Q: What does DFT-PBEsol give for PbSiO4 (space group P2/c)?
A: The lowest zone-center optical phonon frequency (negative if imaginary) is 96.44 1/cm, the mean linear thermal expansivity at 300 K is 6.159 ppm/°C, the average Grüneisen parameter at 300 K is 1.199, the Cp (300 K) is 106.44 J/(mol K) and the entropy at 298.15 K is 98.04 J/(mol K).

Q: What does PET-OMAD-S (machine-learned potential) give for PtAg (space group P-6m2)?
A: The lowest zone-center optical phonon frequency (negative if imaginary) is 58.99 1/cm, the mean linear thermal expansivity at 300 K is 11.53 ppm/°C, the linear thermal expansion coefficient perpendicular to the c axis at 300 K is 9.669 ppm/°C, the CTE ∥ c at 300 K is 15.26 ppm/°C, the average Grüneisen parameter at 300 K is 2.400 and the Cp (300 K) is 49.58 J/(mol K).

Q: What does DFT-r2SCAN give for MgHfAg2 (space group Fm-3m)?
A: The lowest zone-center optical phonon frequency (negative if imaginary) is 97.58 1/cm, the mean linear thermal expansivity at 300 K is 12.49 ppm/°C, the average Grüneisen parameter at 300 K is 1.843, the Cp (300 K) is 99.00 J/(mol K) and the entropy at 298.15 K is 161.88 J/(mol K).

Task: estimate the DFT-PBEsol result for Ir3W (space group Pm-3m).
Answer: lowest zone-center optical phonon frequency (negative if imaginary) 112.2 1/cm, mean linear thermal expansivity at 300 K 6.443 ppm/°C, average Grüneisen parameter at 300 K 2.632, Cp (300 K) 99.32 J/(mol K) and entropy at 298.15 K 144.00 J/(mol K)

Q: What does PET-OMAD-S (machine-learned potential) give for scandium(III) selenide (Sc2Se3) (space group R-3c)?
A: The lowest zone-center optical phonon frequency (negative if imaginary) is 74.06 1/cm, the mean linear thermal expansivity at 300 K is 10.31 ppm/°C, the average Grüneisen parameter at 300 K is 1.244, the Cp (300 K) is 119.60 J/(mol K) and the entropy at 298.15 K is 176.75 J/(mol K).

Q: What does DFT-PBEsol give for Al2AsSb (space group R3m)?
A: The lowest zone-center optical phonon frequency (negative if imaginary) is 56.45 1/cm, the mean linear thermal expansivity at 300 K is 4.442 ppm/°C, the average Grüneisen parameter at 300 K is 0.564, the Cp (300 K) is 90.24 J/(mol K) and the entropy at 298.15 K is 121.76 J/(mol K).

Task: estimate the DFT-r2SCAN result for vanadium monoselenide (VSe) (space group P-6m2).
Answer: lowest zone-center optical phonon frequency (negative if imaginary) 294.2 1/cm, mean linear thermal expansivity at 300 K 10.13 ppm/°C, linear thermal expansion coefficient perpendicular to the c axis at 300 K 9.989 ppm/°C, CTE ∥ c at 300 K 10.43 ppm/°C, average Grüneisen parameter at 300 K 1.727 and Cp (300 K) 47.32 J/(mol K)

Q: What does DFT-PBEsol give for AlCuNiZr (space group F-43m)?
A: The lowest zone-center optical phonon frequency (negative if imaginary) is 121.7 1/cm, the mean linear thermal expansivity at 300 K is 11.26 ppm/°C, the average Grüneisen parameter at 300 K is 1.894, the Cp (300 K) is 96.08 J/(mol K) and the entropy at 298.15 K is 131.12 J/(mol K).

Task: estimate the DFT-r2SCAN result for AlAuS2 (space group R-3m).
Answer: lowest zone-center optical phonon frequency (negative if imaginary) 91.69 1/cm, mean linear thermal expansivity at 300 K 7.027 ppm/°C, linear thermal expansion coefficient perpendicular to the c axis at 300 K 8.399 ppm/°C, CTE ∥ c at 300 K 4.284 ppm/°C, average Grüneisen parameter at 300 K 0.890 and Cp (300 K) 87.40 J/(mol K)

Q: What does DFT-PBEsol give for Al3As2Sb (space group P3m1)?
A: The lowest zone-center optical phonon frequency (negative if imaginary) is 50.35 1/cm, the mean linear thermal expansivity at 300 K is 3.691 ppm/°C, the linear thermal expansion coefficient perpendicular to the c axis at 300 K is 3.860 ppm/°C, the CTE ∥ c at 300 K is 3.355 ppm/°C, the average Grüneisen parameter at 300 K is 0.477 and the Cp (300 K) is 134.40 J/(mol K).

Task: estimate the DFT-PBEsol result for FeCoAl2 (space group Fm-3m) (at 15 GPa).
Answer: lowest zone-center optical phonon frequency (negative if imaginary) 275.5 1/cm, mean linear thermal expansivity at 300 K 6.425 ppm/°C, average Grüneisen parameter at 300 K 1.497, Cp (300 K) 85.08 J/(mol K) and entropy at 298.15 K 76.68 J/(mol K)

Q: What does DFT-r2SCAN give for CuNb3 (space group Cmmm)?
A: The lowest zone-center optical phonon frequency (negative if imaginary) is 92.39 1/cm, the mean linear thermal expansivity at 300 K is 8.361 ppm/°C, the average Grüneisen parameter at 300 K is 1.744, the Cp (300 K) is 97.96 J/(mol K) and the entropy at 298.15 K is 134.36 J/(mol K).

Task: estimate the PET-OMAD-S (machine-learned potential) result for ZrHfC2 (space group P4/mmm).
Answer: lowest zone-center optical phonon frequency (negative if imaginary) 163.4 1/cm, mean linear thermal expansivity at 300 K 5.546 ppm/°C, linear thermal expansion coefficient perpendicular to the c axis at 300 K 5.517 ppm/°C, CTE ∥ c at 300 K 5.603 ppm/°C, average Grüneisen parameter at 300 K 1.465 and Cp (300 K) 77.16 J/(mol K)

Task: estimate the DFT-r2SCAN result for Ba2As (space group Fm-3m).
Answer: lowest zone-center optical phonon frequency (negative if imaginary) 77.94 1/cm, mean linear thermal expansivity at 300 K 14.16 ppm/°C, average Grüneisen parameter at 300 K 1.203, Cp (300 K) 76.32 J/(mol K) and entropy at 298.15 K 154.68 J/(mol K)

Q: What does DFT-r2SCAN give for PtCu2Ag (space group P-6m2)?
A: The lowest zone-center optical phonon frequency (negative if imaginary) is 51.74 1/cm, the mean linear thermal expansivity at 300 K is 14.62 ppm/°C, the linear thermal expansion coefficient perpendicular to the c axis at 300 K is 13.36 ppm/°C, the CTE ∥ c at 300 K is 17.13 ppm/°C, the average Grüneisen parameter at 300 K is 2.511 and the Cp (300 K) is 100.20 J/(mol K).

Task: estimate the PET-OMAD-S (machine-learned potential) result for SnPdSc (space group F-43m).
Answer: lowest zone-center optical phonon frequency (negative if imaginary) 151.7 1/cm, mean linear thermal expansivity at 300 K 13.57 ppm/°C, average Grüneisen parameter at 300 K 2.142, Cp (300 K) 73.86 J/(mol K) and entropy at 298.15 K 115.89 J/(mol K)

Q: What does DFT-r2SCAN give for zircon-type scandium vanadate (ScVO4)?
A: The lowest zone-center optical phonon frequency (negative if imaginary) is 103.4 1/cm, the mean linear thermal expansivity at 300 K is 5.236 ppm/°C, the average Grüneisen parameter at 300 K is 1.000, the Cp (300 K) is 109.80 J/(mol K) and the entropy at 298.15 K is 107.46 J/(mol K).
In experiments on ScVO4 (I41/amd), the linear thermal expansion coefficient is 3.9 10⁻⁶/K (zircon, along a, 293 to 1473 K, high-temperature XRD).

Task: estimate the DFT-PBEsol result for PtRhMo2 (space group Pmmm).
Answer: lowest zone-center optical phonon frequency (negative if imaginary) 117.0 1/cm, mean linear thermal expansivity at 300 K 7.260 ppm/°C, average Grüneisen parameter at 300 K 2.388, Cp (300 K) 97.92 J/(mol K) and entropy at 298.15 K 131.52 J/(mol K)

Task: estimate the DFT-PBEsol result for HfGeSi2O8 (space group Immm).
Answer: lowest zone-center optical phonon frequency (negative if imaginary) 39.35 1/cm, average ε∞ 4.216, mean linear thermal expansivity at 300 K 4.409 ppm/°C, average Grüneisen parameter at 300 K 1.117, Cp (300 K) 203.3 J/(mol K) and entropy at 298.15 K 167.9 J/(mol K)

Q: What does DFT-r2SCAN give for beryllium oxide (BeO) (space group P63/m)?
A: The lowest zone-center optical phonon frequency (negative if imaginary) is 244.8 1/cm, the mean linear thermal expansivity at 300 K is 3.926 ppm/°C, the average Grüneisen parameter at 300 K is 0.766, the Cp (300 K) is 26.76 J/(mol K) and the entropy at 298.15 K is 16.536 J/(mol K).
Experiment gives BeO (P63mc) a Grüneisen parameter of 1.27, a heat capacity of 26.26 J/(mol K) and a standard entropy of 13.8 J/(mol K) (298 K). Experiment gives BeO (α, P63mc) a linear thermal expansion coefficient of 8.9 10⁻⁶/K (ceramic, 298 to 1273 K, 99.5% BeO, 2.90 g/cm3).

Q: What does DFT-r2SCAN give for In2Ga2P3Bi (space group Cmm2)?
A: The lowest zone-center optical phonon frequency (negative if imaginary) is 50.04 1/cm, the mean linear thermal expansivity at 300 K is 5.597 ppm/°C, the average Grüneisen parameter at 300 K is 0.719, the Cp (300 K) is 184.24 J/(mol K) and the entropy at 298.15 K is 271.04 J/(mol K).

Task: estimate the DFT-PBEsol result for tungsten diboride (WB2) (space group R-3m).
Answer: lowest zone-center optical phonon frequency (negative if imaginary) 412.9 1/cm, mean linear thermal expansivity at 300 K 3.979 ppm/°C, linear thermal expansion coefficient perpendicular to the c axis at 300 K 4.091 ppm/°C, CTE ∥ c at 300 K 3.753 ppm/°C, average Grüneisen parameter at 300 K 1.364 and Cp (300 K) 48.12 J/(mol K)
Experimentally, WB2 (P63/mmc) has a linear thermal expansion coefficient of 3.6 10⁻⁶/K (in the basal plane, 300 K, high-temperature X-ray powder diffraction) and a linear thermal expansion coefficient of 4.2 10⁻⁶/K (along c, 300 K, high-temperature X-ray powder diffraction).

Q: What does PET-OMAD-S (machine-learned potential) give for WTa3 (space group P4/mmm)?
A: The lowest zone-center optical phonon frequency (negative if imaginary) is 94.72 1/cm, the mean linear thermal expansivity at 300 K is 8.144 ppm/°C, the average Grüneisen parameter at 300 K is 2.060, the Cp (300 K) is 98.36 J/(mol K) and the entropy at 298.15 K is 163.20 J/(mol K).

Task: estimate the PET-OMAD-S (machine-learned potential) result for magnesium tungstate (MgWO4) (space group Cmcm).
Answer: lowest zone-center optical phonon frequency (negative if imaginary) 80.81 1/cm, mean linear thermal expansivity at 300 K 14.85 ppm/°C, average Grüneisen parameter at 300 K 1.032, Cp (300 K) 111.96 J/(mol K) and entropy at 298.15 K 118.50 J/(mol K)
Measurements on MgWO4 (P2/c) find a linear thermal expansion coefficient of 8.26 10⁻⁶/K (along b, 303 to 873 K, high-temperature powder XRD), a heat capacity of 26.14 cal/(mol K) (298 K) and a standard entropy of 100.9 J/(mol K) (298 K).